Calculated properties

HfV2O7 (space group Pa-3), Al on Hf's site by HSE06 (remark: further charges may be stable) → (0/-) defect level above the top of the valence band 0.86 eV, (0/-) defect level below the bottom of the conduction band 3.29 eV
Ti₄PtS₁₀ (space group C2/m), ε_biax = +3% in the (001) plane by HSE06 → calculated smallest direct gap 1.052 eV
Ca2Ag8BiSb (space group P-4m2) by r²SCAN+SOC (remark: doubtful: it includes the strain energy of another functional's geometry) → E_f -0.23 eV/atom
PdAg₄Sn (space group C2/m) by r²SCAN → absorption cross section per particle volume (C_abs/V) for a small sphere immersed in water, 400 to 700 nm 23 μm²/μm³, absorption cross section per particle volume (C_abs/V) for a small sphere immersed in water, 700 to 1350 nm 3.2 μm²/μm³
RbVP₂O₇ (space group P2₁/c) by HSE06 → max. abs. magnetic moment per V atom (within atomic spheres) 1.54 μ_B
K₂CdZn₂Te₄ (space group C2/m) by r²SCAN+rVV10 → principal EFG component Vzz at the Zn site -2.58 ×10²¹ V/m², electric field gradient asymmetry η at the zinc nucleus 0.40, magnitude of CQ(Zn) 7.62 MHz, highest-frequency Zn NQR line 2.22 MHz
Te(101̄0) [P3₁21] covered by Nb₃Sn(110) [Pm3̄n] by r²SCAN+rVV10 (remark: this method failed a lab check: work of separation) → interface separation energy 3.61 J/m²
Zn₂SnGeP₄(101) (space group I4̄), terminated by half a plane of P, with Zn beneath, from the bulk band edges by r²SCAN → surface ionization potential (IP) 4.90 eV
auricupride (Cu₃Au) by LDA → E_f -0.04 eV/atom [lab value: formation enthalpy = -29 kJ/mol (320 K)]
BaMn3(P2O7)2 (space group P21/c), at 600 K by r²SCAN+U → cubic anharmonic force as a percentage of the harmonic force at classical thermal displacements 19, percent of heat-carrying phonon scattering due to four-phonon processes 13, coherence contribution to lattice thermal conductivity in percent 41
Bi₁₇W₃O₃₄ (space group P1) by r²SCAN+U → B0 51 GPa
MnIn₂AlSe₆ (space group C2/c) by r²SCAN+rVV10 → number of 4p electrons per selenium atom in filled states 4.6, Se 4p-band center vs. EF (occupied states) -2.86 eV